Calculated properties

## Zr2Mn3Fe (P63/mmc)
DFT (r2SCAN) results
max. atomic moment: 3.19 μ_B
volume magnetization μ0M: 0.52 T
magnitude of the spin polarisation P at the Fermi energy: 1 %
FM stabilisation energy against the most favourable competing order: -41 meV per magnetic atom

## GdMnCl (P63/mmc)
DFT-PBE results
max. atomic moment: 6.93 μ_B
volume magnetization μ0M: 1.08 T
magnitude of the spin polarisation P at the Fermi energy: 34 %
FM stabilisation energy against the most favourable competing order: 0.0 meV per magnetic atom

## Ba6Ni2O9 (R-3)
r2SCAN+U results
max. atomic moment: 1.85 μ_B
volume magnetization μ0M: 0.00 T
FM stabilisation energy against the most favourable competing order: -4 meV per magnetic atom

## PrNi3O6 (C2)
DFT (r2SCAN) results
remark: 4f moments left out
max. atomic moment: 1.60 μ_B
volume magnetization μ0M: 0.00 T
FM stabilisation energy against the most favourable competing order: -1 meV per magnetic atom

## double perovskite Ba2MnMoO6 (Fm-3m)
r2SCAN+U+rVV10 results
max. atomic moment: 4.19 μ_B
volume magnetization μ0M: 0.00 T
FM stabilisation energy against the most favourable competing order: -13 meV per magnetic atom
experiment: ordered moment 4.04 μB (cubic rock-salt-ordered double perovskite, powder, for Mn, neutron diffraction)

## Mn2RuBr7 (P2/c)
r2SCAN+U+rVV10 results
max. atomic moment: 4.55 μ_B

## Rb2PuF6 (R-3m)
r2SCAN+rVV10 results
remark: the magnetic order is undecided
max. atomic moment: 3.50 μ_B
volume magnetization μ0M: 0.17 T
FM stabilisation energy against the most favourable competing order: 0.0 meV per magnetic atom

## CaMnCoGe2 (P4/mmm)
DFT (r2SCAN) results
max. atomic moment: 3.59 μ_B
volume magnetization μ0M: 0.00 T
magnitude of the spin polarisation P at the Fermi energy: 0.0 %
FM stabilisation energy against the most favourable competing order: -107 meV per magnetic atom

## Na6MnS4 (P63mc)
DFT (r2SCAN) results
max. atomic moment: 4.12 μ_B
volume magnetization μ0M: 0.00 T
FM stabilisation energy against the most favourable competing order: -1 meV per magnetic atom

## Fe4CrO8 (Cm)
r2SCAN+U results
max. atomic moment: 3.90 μ_B
volume magnetization μ0M: 0.00 T
FM stabilisation energy against the most favourable competing order: -134 meV per magnetic atom

## Hf2ZrV3Al3 (R-3m)
DFT (r2SCAN) results
max. atomic moment: 1.16 μ_B
volume magnetization μ0M: 0.08 T
magnitude of the spin polarisation P at the Fermi energy: 2 %
FM stabilisation energy against the most favourable competing order: -10 meV per magnetic atom

## DyMgNi4 (F-43m)
DFT (r2SCAN) results
remark: 4f moments left out
max. atomic moment: 0.20 μ_B
volume magnetization μ0M: 0.09 T
magnitude of the spin polarisation P at the Fermi energy: 37 %
FM stabilisation energy against the most favourable competing order: 5 meV per magnetic atom

## Lu2Sc5Cr3N10 (C2)
HSE06+D3 results
max. atomic moment: 2.51 μ_B
volume magnetization μ0M: 0.00 T
FM stabilisation energy against the most favourable competing order: -89 meV per magnetic atom

## VMoO5 (P4/n)
r2SCAN+rVV10 results
max. atomic moment: 0.62 μ_B
volume magnetization μ0M: 0.00 T
FM stabilisation energy against the most favourable competing order: -20 meV per magnetic atom
experiment: ordered moment 0.41 μB (for V, 2 K, neutron powder diffraction)

## LiCuMnS2 (P4222)
DFT (r2SCAN) results
max. atomic moment: 4.04 μ_B
volume magnetization μ0M: 0.00 T
FM stabilisation energy against the most favourable competing order: -143 meV per magnetic atom

## ZrCrGe (Pnma)
DFT-PBE results
max. atomic moment: 1.92 μ_B
volume magnetization μ0M: 0.00 T
magnitude of the spin polarisation P at the Fermi energy: 0.0 %
FM stabilisation energy against the most favourable competing order: -32 meV per magnetic atom

## KF2 (P4/mmm)
DFT-PBE results
max. atomic moment: 0.48 μ_B
volume magnetization μ0M: 0.20 T

## Eu2SiO4 (C2/m)
DFT-PBE results
max. atomic moment: 6.66 μ_B
volume magnetization μ0M: 1.64 T
FM stabilisation energy against the most favourable competing order: 4 meV per magnetic atom
experiment: Eu2SiO4 (P21/c): ordered moment 6.45 μB (for Eu, saturation magnetization per Eu ion); Eu2SiO4 (orthorhombic, Pnma): saturation moment per atom 1.71 μB (powder, 0 K)

## LuFe4Hf3O12 (P21/m)
r2SCAN+U results
max. atomic moment: 3.91 μ_B
volume magnetization μ0M: 0.00 T
FM stabilisation energy against the most favourable competing order: -28 meV per magnetic atom

## TiCl3 (P-1)
DFT-PBE results
max. atomic moment: 0.75 μ_B
volume magnetization μ0M: 0.11 T
magnitude of the spin polarisation P at the Fermi energy: 100 %
FM stabilisation energy against the most favourable competing order: 2 meV per magnetic atom

## VBrCl (Pc)
r2SCAN+rVV10 results
max. atomic moment: 2.48 μ_B
volume magnetization μ0M: 0.00 T
FM stabilisation energy against the most favourable competing order: -121 meV per magnetic atom

## Ba6Co6O17 (Cm)
r2SCAN+U results
max. atomic moment: 2.88 μ_B
volume magnetization μ0M: 0.00 T
FM stabilisation energy against the most favourable competing order: -38 meV per magnetic atom

## LiCr2O4 (Pmc21)
r2SCAN+U results
max. atomic moment: 2.22 μ_B
volume magnetization μ0M: 0.88 T
FM stabilisation energy against the most favourable competing order: 25.6 meV per magnetic atom

## Cs2AgCl4 (P4/mmm)
HSEsol results
max. atomic moment: 0.39 μ_B
volume magnetization μ0M: 0.00 T
FM stabilisation energy against the most favourable competing order: -5 meV per magnetic atom

## LiNiN (Pmc21)
DFT (r2SCAN) results
max. atomic moment: 0.83 μ_B
volume magnetization μ0M: 0.00 T
FM stabilisation energy against the most favourable competing order: -93 meV per magnetic atom

## CeVO4 (I41/amd)
r2SCAN+U results
remark: the magnetic order is undecided
max. atomic moment: 0.93 μ_B
volume magnetization μ0M: 0.13 T
FM stabilisation energy against the most favourable competing order: 0.0 meV per magnetic atom

## Nb2VN3 (P-62m)
DFT (r2SCAN) results
max. atomic moment: 0.39 μ_B
volume magnetization μ0M: 0.00 T
magnitude of the spin polarisation P at the Fermi energy: 0.0 %
FM stabilisation energy against the most favourable competing order: -7.8 meV per magnetic atom

## Ni4CoO5 (I4/m)
r2SCAN+U results
max. atomic moment: 2.57 μ_B
volume magnetization μ0M: 0.00 T
FM stabilisation energy against the most favourable competing order: -100 meV per magnetic atom

## Ba2NiRhO6 (R-3m)
r2SCAN+U results
max. atomic moment: 1.73 μ_B
magnitude of the spin polarisation P at the Fermi energy: 100 %
FM stabilisation energy against the most favourable competing order: 16 meV per magnetic atom

## WMoCl6 (P312)
r2SCAN+U+rVV10 results
max. atomic moment: 2.12 μ_B
volume magnetization μ0M: 0.00 T
FM stabilisation energy against the most favourable competing order: -31 meV per magnetic atom

## NaU3O8 (R-3)
r2SCAN+U results
max. atomic moment: 0.87 μ_B
volume magnetization μ0M: 0.23 T
FM stabilisation energy against the most favourable competing order: 5 meV per magnetic atom

## Li3Ba4AlP2 (R3m)
BEEF-vdW results
max. atomic moment: 0.08 μ_B
volume magnetization μ0M: 0.03 T
magnitude of the spin polarisation P at the Fermi energy: 3 %